AuLi8 in I4/mmm by r2SCAN => enthalpy of formation -0.18 eV atom⁻¹
orthorhombic Mg3STe2 in Imm2, no. 44 by r2SCAN+rVV10 => enthalpy of formation -1.22 eV atom⁻¹
hexagonal AgMgLa in P-62m, no. 189 by r2SCAN => enthalpy of formation -0.27 eV atom⁻¹
rhombohedral Pb4Pd3 in R-3m, no. 166 by PET-MAD-S 1.6 (machine-learned potential) => enthalpy of formation -0.24 eV atom⁻¹
triclinic MoV2SiO6 in P1, no. 1 by r2SCAN+U => enthalpy of formation -2.42 eV atom⁻¹
hexagonal GaCoZr in P-62m, no. 189 by r2SCAN => enthalpy of formation -0.53 eV atom⁻¹
monoclinic Zn4HgS2Te3 in Cm, no. 8 by r2SCAN => enthalpy of formation -0.58 eV atom⁻¹
monoclinic Pd2Co4CuTe12 in Cm, no. 8 by r2SCAN+rVV10 => enthalpy of formation -0.20 eV atom⁻¹
Cs2SrMgAs2 in P-4m2 by r2SCAN+rVV10 => enthalpy of formation -0.88 eV atom⁻¹
tetragonal Ir3GeTe in P4/nmm, no. 129 by r2SCAN+rVV10 => enthalpy of formation -0.03 eV atom⁻¹
Sn0.625Mn0.375S in Pnma, no. 62, disordered solid solution by r2SCAN+rVV10 (remark: The cell didn't keep the structure that is given, since its atoms moved up to 1.2 Å from their sites and it was strained by 8%, so its values are those of a distorted form) => enthalpy of formation -0.64 eV atom⁻¹
tetragonal PtTiHf2 in P4/mmm, no. 123 by r2SCAN => enthalpy of formation -0.59 eV atom⁻¹
rhombohedral Ti2WSi2C5 in R3m, no. 160 by HSE06 (remark: doubtful: it includes the strain energy of another functional's geometry) => enthalpy of formation 0.01 eV atom⁻¹
rhombohedral Zn4Ir3 in R-3m, no. 166 by PET-OMat-S (machine-learned potential) => enthalpy of formation -0.05 eV atom⁻¹
orthorhombic PtIr5Sc6 in Cmmm, no. 65 by r2SCAN => enthalpy of formation -1.14 eV atom⁻¹
orthorhombic Ca2Sr2AsS2Cl in Imm2, no. 44 by OFR2 (remark: doubtful: it includes the strain energy of another functional's geometry) => enthalpy of formation -2.03 eV atom⁻¹
Hg3As4O12Cl2 in R-3 by r2SCAN+rVV10 => enthalpy of formation -1.09 eV atom⁻¹
tetragonal SnAu4O4 in P42/n, no. 86 by r2SCAN => enthalpy of formation -0.38 eV atom⁻¹
monoclinic Pt8IrCo3 in C2/m, no. 12 by AM05 (remark: doubtful: it includes the strain energy of another functional's geometry) => enthalpy of formation -0.02 eV atom⁻¹
monoclinic Nb4ScC4 in C2/m, no. 12 by r2SCAN => enthalpy of formation -0.72 eV atom⁻¹
FeB-type YPt in Pnma by MS2 => enthalpy of formation -1.19 eV atom⁻¹; vs experiment: formation enthalpy = -1.078 eV/atom (powder, direct synthesis calorimetry at 1473 K)
Re2MoS4Se2 in P-6m2 by HSE06+D3(BJ) (remark: doubtful) => enthalpy of formation -0.52 eV atom⁻¹
orthorhombic NbAgCs2Se4 in Fddd, no. 70 by r2SCAN+rVV10 => enthalpy of formation -1.12 eV atom⁻¹
orthorhombic Pd5NiFe6 in Immm, no. 71 by r2SCAN => enthalpy of formation -0.10 eV atom⁻¹
orthorhombic Pr4O4Se3 in Amm2, no. 38 by r2SCAN => enthalpy of formation -2.99 eV atom⁻¹
orthorhombic AlCsSiO4 in Pna21, no. 33 by r2SCAN => enthalpy of formation -3.04 eV atom⁻¹
B0.933In0.067P in P63mc, no. 186, disordered solid solution by r2SCAN => enthalpy of formation -0.34 eV atom⁻¹
cubic GaNiIrMg in F-43m, no. 216 by vdW-DF-C09 => enthalpy of formation -0.38 eV atom⁻¹
trigonal Cs3BrI2 in P-3m1, no. 164 by PBEsol+D3(BJ) => enthalpy of formation -1.94 eV atom⁻¹
hexagonal ZnRuLa in P-62m, no. 189 by r2SCAN => enthalpy of formation -0.25 eV atom⁻¹
tetragonal Bi2YbO4I in P4/mmm, no. 123 by r2SCAN => enthalpy of formation -1.95 eV atom⁻¹
triclinic Sn2BiCsBr8 in P-1, no. 2 by r2SCAN+rVV10 => enthalpy of formation -0.99 eV atom⁻¹